Laboratory data

| formula | volume of the unit cell [Å³], measured |
|---|---|
| SrLiB3S6 (Cc, 44 atoms per cell, diffraction) | 912.8 |
| NiTiO3 (E2_2, R-3, hexagonal axes, Z = 6) | 305.9 |